r2SCAN shifted to the HSE06 gap run on AmMgO6Si2 [C2/c] finished: refractive index at 589 nm (at 27° from c) = 1.85, refractive index at 589 nm (along b) = 1.85, refractive index at 589 nm (at 42° from a) = 1.88
r2SCAN+rVV10 run on LaRhBi2 [P4/nmm] finished: site moments (Rh) = 0.42 μB
r2SCAN run on SnP2O7 [P-1], (1-10) surface, ending in O over O and PO, from the bulk band edges finished: surface ionization energy = 9.6 eV
r2SCAN+rVV10 run on AmBaCuSe3 [Cmcm] finished: field gradient Vzz (Ba) = 1.63 ×10²¹ V/m², field gradient's asymmetry (Ba) = 0.81, quadrupole coupling size (Ba) = 9.32 MHz, highest NQR line (Ba) = 5.14 MHz, field gradient Vzz (Cu) = -1.45 ×10²¹ V/m², field gradient's asymmetry (Cu) = 0.45
r2SCAN run on Cs2CuF6Pb [Fm-3m] finished: distance to the next valence band of its spin = 0.51 eV
HSE12 run on OTi6 [Cmmm] finished: volume = 15 Å³ per atom; vs experiment: OTi6 (P-31m): volume 15.43 Å³/atom (diffraction)
PET-OMAD-S (machine-learned potential) run on PbSi3 [Fmm2] (remark: without LO-TO splitting) finished: highest zone-center phonon = 442 cm⁻¹
optB88-vdW run on Au4Mn [C2/m] (remark: not the ground state) finished: density of states within about 0.4 eV of the Fermi level = 0.404 states/eV per atom, largest spin moment on one atom = 3.869 μB; vs experiment: Au4Mn (I4/m): ordered moment 4.15 μB (for Mn, ordered alloy)